DFT results

HSE06 run on ScCrO4 (scandium chromium oxide) (C2221, #20) finished: max. abs. magnetic moment per Cr atom (within atomic spheres) = 0.78 Bohr magnetons
r2SCAN+U run on BiCr(PO4)2 (P-3m1, #164) finished: 3p orbital population per P atom (occupied states) = 1.0, phosphorus 3p band centre (filled states only, valence band top at zero) = -5.51 eV, 2p orbital population per O atom (occupied states) = 5.0, oxygen 2p band centre (filled states only, valence band top at zero) = -3.26 eV
r2SCAN run on TiV (P4/nmm) finished: largest local spin moment inside an integration sphere = 1.58 Bohr magnetons
r2SCAN+U run on BaNdMn2O5 (barium neodymium manganese oxide) (P4/mmm, #123) finished: shear elastic modulus = 74.1 GPa, Young's modulus = 187 GPa, Poisson's ratio ν = 0.26, density ρ = 6.41 g/cc, bulk modulus of elasticity = 127 GPa, elastic anisotropy index Aᵁ = 0.49
PBEsol+DMFT at 600 K, paramagnetic run on CaV2O5 (calcium vanadium oxide) (Pmmn, #59) finished: largest DMFT instantaneous on-site magnetic moment (z component) = 1.58 Bohr magnetons, largest long-time local moment (z component, paramagnetic DMFT) = 1.00 Bohr magnetons, DMFT band gap in the paramagnetic phase = 0.8 eV
r2SCAN run on Fe2VGa (Fm-3m) finished: average QTAIM atomic volume of Fe = 12.7 Å3, average QTAIM atomic volume of V = 10.2 Å3, average QTAIM atomic volume of Ga = 13.1 Å3
r2SCAN run on NbWCo6 intermetallic (P-3m1, #164) finished: N(E) within ~0.4 eV of EF = 0.822 states/eV per atom
r2SCAN with HSE06 band edges run on AlN (aluminum nitride) (P42/mnm, #136), vacancy on the nitrogen sublattice finished: (3+/2+) defect level above the top of the valence band = 0.51 eV, (3+/2+) defect level below the bottom of the conduction band = 4.69 eV, (2+/+) defect level above the top of the valence band = 0.89 eV, (2+/+) defect level below the bottom of the conduction band = 4.32 eV, (+/0) defect level above the top of the valence band = 4.09 eV, (+/0) defect level below the bottom of the conduction band = 1.12 eV
r2SCAN run on KS (Fm-3m) finished: formation enthalpy = -0.40 eV per atom [expt.: K2S2 (P-62m): formation enthalpy = -432 kJ/mol (powder, 298.15 K, National Bureau of Standards selected value from evaluated thermochemical measurements)]
r2SCAN with spin–orbit coupling run on Rb3PbIn3O8 (rubidium lead indium oxide) (R-3m, #166) finished: hole-band spin splitting = 0.00 meV, spin-splitting parameter α of the valence band = 0.00 eV Å, conduction band spin-splitting energy = 0.00 meV, linear spin-splitting coefficient of the conduction band = 0.00 eV Å
r2SCAN run on ordered Hf0.5Ti0.5Al3 (P4/mmm, #123) finished: formation enthalpy = -0.41 eV per atom
r2SCAN run on Hg3Zn3Se5Te (P3m1, #156) finished: G_VRH = 18.38 GPa, Young's modulus (Voigt–Reuss–Hill average) = 49.41 GPa, single-crystal elastic constant C11 = 75.42 GPa, single-crystal elastic constant C12 = 41.18 GPa, single-crystal elastic constant C13 = 35.64 GPa
EAM (force field) run on W6Fe7 intermetallic (R-3m, #166) finished: average volume per atom = 13.5 Å3/atom
r2SCAN run on Cr2AlC (chromium aluminum carbide) (R3m, #160) finished: compression modulus = 169 GPa [expt.: Cr2AlC (MAX 211): bulk modulus = 166 GPa (anvil cell compression)]
r2SCAN run on CaZn3Ge2 (calcium zinc germanide) (C2/m, #12) finished: compression modulus = 64 GPa
HSE06 run on Ga2TiO5 (Cmcm) finished: theoretical energy gap = 4.65 eV
HSE06 run on MnAg4Au4Cu2 intermetallic (Cm, #8) (remark: doubtful: it includes the strain energy of another functional's geometry) finished: formation enthalpy = -0.07 eV per atom
r2SCAN run on CsCmW2O8 (C2/c, #15) finished: average volume per atom = 14.3 Å3/atom
r2SCAN run on FeRuP2 (Pmc21) finished: compression modulus = 193 GPa
r2SCAN+rVV10 run on Na2TbPuTe4 (sodium terbium plutonium telluride) (P2/m, #10) finished: mh* (2° from a) = 0.28 m_0, mh* along b = 0.84 m_0, mh* (2° from c*) = 2.4 m_0
r2SCAN+rVV10 run on C2H8Cl6CuNZr (P21/c) finished: CBM effective mass = 11.00 m_0
r2SCAN run on Sc4SiS2 (Cmcm), (130) surface, ending in ScSi over 2 Sc finished: outward shift δz of outer Si atoms with respect to mid-slab = 0.06 angstrom, outward shift δz of outer Sc atoms with respect to mid-slab = -0.28 angstrom
PET-OMAD-S+D3(BJ) (machine-learned potential) run on Ag4TiTe4 (silver titanium telluride) (I-42m, #121) finished: average volume per atom = 27.0 Å3/atom
r2SCAN run on tetragonal CeNbO4 finished: average volume per atom = 13.8 Å3/atom [expt.: CeNbO4 (C2/c): volume = 13.52 Å³/atom (diffraction)]